Calculated properties

According to HSE06, ilmenite-type VCuO3 (R-3, rhombohedral) (+1.5% uniaxial strain along [0001]) has a calculated band gap of 1.44 eV.

At the r²SCAN level, Au5Li4 (I4/mmm, tetragonal) shows a Vzz at the Li nucleus of 0.08 ×10²¹ V/m², an electric field gradient asymmetry η at the lithium nucleus of 0.70, a Li quadrupolar coupling constant CQ (absolute value) of 0.074 MHz and a highest NQR transition frequency for Li of 0.040 MHz.

According to HSE06, the In_Cd defect in ordered CdSe0.75S0.25 (Pmn2_1, orthorhombic) (site 2a at 0 0.83 0.48) has a (+1/0) thermodynamic transition level above the valence band edge of 1.70 eV and a (+1/0) thermodynamic transition level below the conduction band edge of 0.02 eV.

According to r²SCAN, a (10-10) film of CaBa5 (about 13 Å thick ({11-20} on the underlying hexagonal axes), with Sr for the outermost Ba) has a work function Φ of 2.53 eV.

According to r2SCAN+U, VTa2Mg2O8 (C2/c, monoclinic) has a cv at 298 K of 0.408 J/(g K).

At the GGA-PBEsol level, HfTaCN (R3m, rhombohedral) (remark: doubtful) shows a bulk resistivity at room temperature of 17.4 micro-ohm cm.

According to r2SCAN+SOC, electrons in Bi2PrO4Br (P4/mmm, tetragonal) has a Seebeck coefficient (1e+18 cm⁻³ doping, 900 K) of -498 μV/K, a Seebeck coefficient (1e+19 cm⁻³ doping, 900 K) of -302 μV/K and a Seebeck coefficient (1e+20 cm⁻³ doping, 900 K) of -130 μV/K.

According to r2SCAN+rVV10, amorphous Al55Si38Y7 oxynitride with 18% N (remark: a learned potential made the glass) has a material density of 3.043 g/cc, a modulus of elasticity in tension of 131.234 GPa, a mean coordination of the cations of 4.303, a mean bond length of 1.811 Å and a ΔEf of -2.768 eV atom⁻¹.

At the GFN1-xTB (tight binding) level, InN (P4_2/mnm, tetragonal) shows an atomic volume of 18.4 Å³ per atom. Experimentally, InN (P63mc) has a volume of 15.39 Å³/atom (diffraction).

According to HSE06, LiK3As2O7 (C222_1, orthorhombic) has a calculated direct band gap of 5.81 eV and a bandgap calculated with spin–orbit coupling (SOC) of 5.77 eV.

According to r²SCAN, InPd8Ca3 (R3m, rhombohedral) has a modulus of rigidity (G) of 38.0 GPa, a modulus of elasticity in tension of 102 GPa, a lateral contraction ratio ν of 0.34, a D_calc of 8.16 g/cc, a bulk modulus B of 110 GPa and a universal elastic anisotropy (AU) of 0.22.

According to r2SCAN+rVV10, cubic LaMg(100) on tetragonal CdZnTe2(001) [zincblende (100)] has a minimum atom–atom distance between film and substrate of 2.96 Å and an interface dipole of -1.85 eV.